Calculated properties

According to r2SCAN, CrCo5Al4 (101) (P4/mmm, no. 123) (11.1 Å thick) has a density of states within about 0.2 eV of the Fermi energy of 0.494 states/eV per atom, a spin polarisation near the Fermi level of 35.61 % and a maximum spin magnetic moment on a single atom of 2.166 μB.
At the LDA level, the (110) facet of linzhiite (iron disilicide) (9.5 Å thick) shows a density of states within about 0.2 eV of the Fermi energy of 0.513 states/eV per atom.
According to LDA, L12 Fe3Ga has a density of states within about 0.2 eV of the Fermi energy of 0.648 states/eV per atom, a mean Fermi velocity ⟨vF⟩ of 2.677 10⁵ m/s, a spin polarisation near the Fermi level of 5.58 % and a maximum spin magnetic moment on a single atom of 2.227 μB. In experiments on Fe3Ga (Fm-3m), the ordered moment is 1.7 μB (for Fe).
According to PBEsol, AlBAsSb (Pmm2, no. 25) has a density of states within about 0.2 eV of the Fermi energy of 0.075 states/eV per atom, a Hill shear modulus of 47.94 GPa, a Hill Young's modulus EH of 120.0 GPa, a Poisson's ratio from the Hill-averaged bulk and shear moduli of 0.252, an empirically estimated Vickers hardness of 7.239 GPa and a polycrystalline P-wave velocity of 5.515 km/s.
According to WC, ZrTi3Si4 (Cm, no. 8) (uniaxial strain ε = +1% along [100]) has a density of states within about 0.2 eV of the Fermi energy of 0.375 states/eV per atom, a strain energy per atom of 0.761 meV per atom and a uniaxial stress (tension positive) of 1.588 GPa.
According to HSE06, Tl2Cu2SnSe4 (C2/m, no. 12) has a density of states within about 0.2 eV of the Fermi energy of 0.095 states/eV per atom.
At the revTPSS level, Mo2WB2 (P4/mbm) shows a density of states within about 0.2 eV of the Fermi energy of 0.467 states/eV per atom.
At the optB88-vdW level, Ca2In (Cmc21, no. 36) (remark: doubtful) shows a density of states within about 0.2 eV of the Fermi energy of 0.545 states/eV per atom.
At the BLYP level, Cu6In2SnSb (P-6m2, no. 187) shows a density of states within about 0.2 eV of the Fermi energy of 0.326 states/eV per atom.
At the HSE06 level, CaLa2Ag6 (P6/mmm) (-2.4% uniaxial strain along [11-20]) shows a density of states within about 0.2 eV of the Fermi energy of 0.591 states/eV per atom, a strain energy per atom of 0.945 meV per atom and a uniaxial stress (tension positive) of -0.733 GPa.
At the rVV10 level, a nanosheet of HfTiSSe3 (Pm, no. 6) (3 layers thick) shows a density of states within about 0.2 eV of the Fermi energy of 0.153 states/eV per atom.
At the r2SCAN level, MgRh4Zn3 (R-3m) shows a density of states within about 0.2 eV of the Fermi energy of 0.575 states/eV per atom.